formula, symmetry, case, method, remark, result, experiment
SrLa2YIr, P4/mmm, -, DFT (r2SCAN), -, wavelength of the dip in R(λ) 660 nm; dip reflectance 47 %, -
Cu2FeS4Si, "I-42m, tetragonal", -, DFT (r2SCAN), -, Néel temperature 15 K; mean-field transition temperature TMF 33 K; θCW -60 K, "Cu2FeS4Si (Pmn21): Néel temperature 14 K (from the magnetic susceptibility, on a powder), Curie-Weiss temperature -19.5 K (from the magnetic susceptibility, on a polycrystal)"
Ga2GeLi2S6, "Fdd2, orthorhombic", free holes, r²SCAN+SOC, -, max. power factor/τ (T = 300 K) 5.9 ×10¹⁰ W/(m K² s); max. power factor/τ (T = 600 K) 12 ×10¹⁰ W/(m K² s); max. power factor/τ (T = 900 K) 16 ×10¹⁰ W/(m K² s), -
S5Se3Sn3Ta, "Pm, monoclinic", -, optB88-vdW, -, E_f -0.57 eV atom⁻¹, -
O6TeTl6, "R-3, rhombohedral", at 300 K, DFT (r2SCAN), -, frequency below which phonons contribute 50% of κL 25 cm-1; frequency below which phonons contribute 90% of κL 370 cm-1, -
C2CoLa, "Cc, monoclinic", -, r²SCAN+SOC, "The undoped crystal's own electrons and holes change the coefficient by 10 μV/K or more up to 10²⁰ per cm³ at 300 K, up to 10²¹ at 600 K and up to 10²¹ at 900 K, and the second set's often at heavier doping and lower temperature too. Those values, of which some even have their sign reversed, hang on the gap, and on giving electrons and holes the same relaxation time. r2SCAN usually makes a gap too narrow. HSE06 gives these bands a gap of 0.31 eV", intrinsic conductivity per relaxation time σ/τ at 300 K along the least conductive axis 1.7 ×10¹⁸ per Ω m s; intrinsic conductivity per relaxation time σ/τ at 600 K along the least conductive axis 4.2 ×10¹⁸ per Ω m s; intrinsic conductivity per relaxation time σ/τ at 900 K along the least conductive axis 6.6 ×10¹⁸ per Ω m s, -
In5Sb3SnTe, "P1, triclinic", -, r²SCAN+SOC, "The undoped crystal's own electrons and holes change the coefficient by 10 μV/K or more up to 10¹⁹ per cm³ at 300 K, up to 10¹⁹ at 600 K and up to 10²⁰ at 900 K, and the second set's often at heavier doping and lower temperature too. Those values, of which some even have their sign reversed, hang on the gap, and on giving electrons and holes the same relaxation time. r2SCAN usually makes a gap too narrow. HSE06 gives these bands a gap of 0.12 eV", intrinsic σ/τ along the most conductive axis at 300 K 0.42 ×10¹⁸ per Ω m s; intrinsic σ/τ along the most conductive axis at 600 K 1.1 ×10¹⁸ per Ω m s; intrinsic σ/τ along the most conductive axis at 900 K 2.0 ×10¹⁸ per Ω m s; intrinsic conductivity per relaxation time σ/τ at 300 K along the second most conductive axis 0.40 ×10¹⁸ per Ω m s; intrinsic conductivity per relaxation time σ/τ at 600 K along the second most conductive axis 1.1 ×10¹⁸ per Ω m s; intrinsic conductivity per relaxation time σ/τ at 900 K along the second most conductive axis 2.0 ×10¹⁸ per Ω m s, -
ordered Mg0.2Zn0.8Te, "I-4, tetragonal", -, "the study of doping limits (r²SCAN+rVV10, against HSE06's band edges)", -, p-type doping limit above the VBM -0.28 eV; n-type Fermi-level pinning position below the conduction band edge 0.54 eV; lower of the n-type and p-type doping limits -0.28 eV, -
NaZr2BiTe2, R-3m, at 3 GPa, PET-OMAD-S (machine-learned potential), doubtful: it relaxed to a cell whose proportions differ from the given one's by over 8%, average volume per atom 25.5 Å³ per atom, -
ZnAl2S4, I-4, -, DFT (r2SCAN), without LO-TO splitting, top zone-centre optical mode 449 cm-1, -
B2NRh2Sr, "I4/mmm, tetragonal", -, DFT (r2SCAN), -, elastic constant C11 238 GPa; elastic constant C12 182 GPa; elastic constant C13 125 GPa; elastic constant C33 339 GPa; elastic constant C44 77.2 GPa; elastic constant C66 141 GPa, -
2D heterostructure LaOI/WSe2, -, -, HSE06 with r²SCAN's spin-orbit shift, -, theoretical energy gap of the bottom layer 1.72 eV; theoretical energy gap of the top layer 4.50 eV, -
Ti2MnPtSb2, R3m, -, DFT (r2SCAN), -, average volume per atom 19.2 Å³ per atom, -
MgNi8, I4/mmm, -, DFT (r2SCAN), -, Vzz at the Mg nucleus -0.03 ×10²¹ V/m², -
C8H6AgF6N4P, Fdd2, -, r²SCAN+rVV10, -, electron effective mass me* along the b direction 2.6 m0; me* along c 6.0 m0; electron mass parallel to the a-axis 10 m0, -
Cu2GeS4Sr, "P3_221, trigonal", -, DFT (r2SCAN), -, "single-axis rms displacement u_rms (Sr, 298 K) 0.109 angstrom; single-axis rms displacement u_rms (Cu, 298 K) 0.121 angstrom; single-axis rms displacement u_rms (Ge, 298 K) 0.084 angstrom; single-axis rms displacement u_rms (S, 298 K) 0.097 angstrom", -
double perovskite O6SbScSr2, "P2_1/c, monoclinic", point defect Sb_Sc, r²SCAN with HSE06 band edges, further charges may be stable, transition level ε(2+/0) measured from the VBM 3.40 eV; transition level ε(2+/0) measured down from the CBM 2.30 eV, -
Al2O3, Pna21, -, hybrid DFT (HSE06), -, theoretical smallest direct gap 7.00 eV, "Al2O3 (hR10, R-3c): band gap 8.7 eV (ceramic, >99% purity)"
calcium zinc oxysulfide, "P6_3mc, hexagonal", +0.75% uniaxial strain along [11-20], SCAN0, -, theoretical lowest direct band-gap energy E_dir 5.033 eV, "CaZnOS (P63mc): optical gap 4.5 eV (the peak of the host exciton's band, not its onset, at 10 K, by luminescence excitation spectroscopy, on a powder)"
Cu2In3TiZr2, "Amm2, orthorhombic", -, PET-OMat-S (machine-learned potential), -, E_f -0.21 eV atom⁻¹, -
F6FeRb2Tl, "P2_1/c, monoclinic", -, r²SCAN+U, -, Néel temperature 4.3 K; mean-field transition temperature TMF 7.4 K; θCW -12 K; total magnon bandwidth W_mag 0.98 meV, -
Ni2Pt, "C2/m, monoclinic", -, DFT (r2SCAN), -, density of states at the Fermi level with spin-orbit coupling 1.16 per eV per atom; atomisation energy per atom including spin-orbit effects 4.82 eV atom⁻¹, -
CN3Ti2V2, "Cmmm, orthorhombic", -, DFT (r2SCAN), -, electrical resistivity at 300 K 40.4 μΩ cm, -
BaCuLa2S4, "Cmcm, orthorhombic", -, r²SCAN+rVV10, -, Vzz at the Ba nucleus 4.26 ×10²¹ V/m²; barium electric field gradient (EFG) asymmetry parameter 0.09; modulus of the barium nuclear quadrupole coupling e²Qq/h 24.3 MHz; highest Ba NQR frequency 12.2 MHz; Vzz at the La nucleus 3.21 ×10²¹ V/m²; lanthanum electric field gradient (EFG) asymmetry parameter 0.00, -
Ca2LaPd, "Pnma, orthorhombic", -, DFT (r2SCAN), -, E_f -0.40 eV atom⁻¹, -
gamma-indium sulfide, -, -, r²SCAN+rVV10, -, theoretical derivative of the smallest direct gap with respect to ln V 1.37 eV; bulk modulus of elasticity 33.6 GPa, "In2S3 (I41/amd): bulk modulus 63 GPa (powder, high-pressure X-ray diffraction)"
ordered Hf0.5Zr0.5O2, "Pc, monoclinic", "Sr_Hf-H_i associate, an ordered alloy", PBE0, the host may rearrange around Sr_Hf–H_i(+2); the host may rearrange around Sr_Hf–H_i(+1), transition level ε(2+/1+) measured from the VBM 0.99 eV, -
La2STe2 (100), "Cmc2_1, orthorhombic", 9.0 Å film, N12-SX, -, surface ionization potential 4.65 eV, -
Ga2Se2S, I41md, -, DFT-LDA, -, me* 0.20 m0, -
CCrRu2Sc, "P4/mmm, tetragonal", -, DFT (r2SCAN), -, unscreened Drude plasma energy 2.36 eV; position of the lowest plasmon resonance 11.56 eV; solar absorptance of an opaque sample 45 %; daylight transmittance of a 10 nm film 20 %; energy width ΔE of the hyperbolic window 0.00 eV; average interband contribution to Im(ε) in the 800–2500 nm range 21, -
barium lanthanum indate, "P2_1/c, monoclinic", -, DFT (r2SCAN), -, me* (4° from c*) 0.35 m0; electron effective mass me* along the b direction 0.43 m0; electron effective mass me* at 4° from a 0.48 m0, -
CSeY4, "C2/c, monoclinic", -, DFT (r2SCAN), -, closest Y–C contact distance 2.46 angstrom; closest Y–Se contact distance 2.79 angstrom, -